fcc Ir (Fm-3m): theory against experiment

Thermal expansion at 300 K. Calculations give 6.919 10⁻⁶/K with PET-OMAD-S (machine-learned potential), 6.08 10⁻⁶/K with DFT-PBEsol, 6.765 10⁻⁶/K with DFT-PBE, 6.41 10⁻⁶/K with r2SCAN, quasi-harmonic to first order, 6.4 10⁻⁶/K with DFT (r2SCAN) and 5.871 10⁻⁶/K with DFT (LDA). In the lab it is 6.7 10⁻⁶/K (293 to 473 K), 6.8 10⁻⁶/K (approximate design value), 6.5 10⁻⁶/K (273 to 373 K) and 6.4 10⁻⁶/K (298 K).

C44. Calculations give 276.5 GPa with DFT (r2SCAN), 283.9 GPa with DFT-PBEsol, 86.84 GPa with SevenNet-0 (machine-learned potential), 257.4 GPa with DFT-PBE, 293.6 GPa with DFT (LDA), 88.31 GPa with CHGNet 0.3.0 (machine-learned potential), 281 GPa with PBE+D3, 270.1 GPa with vdW-DF-C09, 244 GPa with optB88-vdW, 249 GPa with revPBE, 283.9 GPa with r2SCAN+rVV10, 289 GPa with r2SCAN+D3, 333 GPa with r2SCAN0 and 306 GPa with hybrid DFT (HSE06). Experiment gives 256 GPa (single crystal, 300 K), 270 GPa (0 K), 268.82 GPa (single crystal, 298 K) and 262 GPa (fcc).

Band gap. Calculations give 0.00 eV with DFT-PBE, 0.00 eV with WC, 0.00 eV with DFT (r2SCAN), 0.00 eV with revPBE, 0.00 eV with HSE03, 0.00 eV with vdW-DF, 0.00 eV with MGGAC, 0.00 eV with rev-vdW-DF2, 0.00 eV with DFT (LDA), 0.00 eV with hybrid DFT (HSE06), 0.00 eV with rSCAN, 0.00 eV with DFT-PBEsol, 0.00 eV with PBE+rVV10L and 0.00 eV with LDA (VWN). Measurements give 0 eV (fcc, a metal, no gap).

Lattice thermal conductivity at 300 K. Calculations give 56 W/(m K) with DFT (r2SCAN). Experiment gives 147 W/(m K) (thermal conductivity, fcc, 300 K) and 1.45 W/(cm K), or 145 W/(m K) (thermal conductivity, fcc, 295 K).

Heat capacity at 300 K. Calculations give 25.07 J/(K mol Ir) with DFT-PBE, 24.87 J/(K mol Ir) with DFT-PBEsol, 24.79 J/(K mol Ir) with DFT (LDA), 24.9 J/(K mol Ir) with DFT (r2SCAN), 24.9 J/(K mol Ir) with r2SCAN, quasi-harmonic to first order, at constant pressure, with the electrons' part, if any and 24.3 J/(K mol Ir) with PET-OMAD-S (machine-learned potential). Experiment gives 25.7 J/(mol K) (heat capacity, fcc, 293 K), 26 J/(mol K) (heat capacity, 291 to 373 K) and 25 J/(mol K) (heat capacity, fcc, 298 K).

Young's modulus. Calculations give 621 GPa with revPBE+D3, 514 GPa with PW91, 532.5 GPa with LAK, 627 GPa with MS2, 593 GPa with DFT (r2SCAN), 604.4 GPa with DFT-PBEsol, 529.8 GPa with PET-OMat-S (machine-learned potential), 548.8 GPa with DFT-PBE, 584 GPa with MACE-MPA-0 (machine-learned potential), 593 GPa with PBE+D3, 646 GPa with hybrid DFT (HSE06), 527 GPa with RPBE, 213.5 GPa with CHGNet 0.3.0 (machine-learned potential) and 622 GPa with DFT (LDA). In the lab it is 517 GPa (fcc, 293 K, static), 520 GPa (291 K), 524 GPa (fcc) and 527 GPa (dynamic).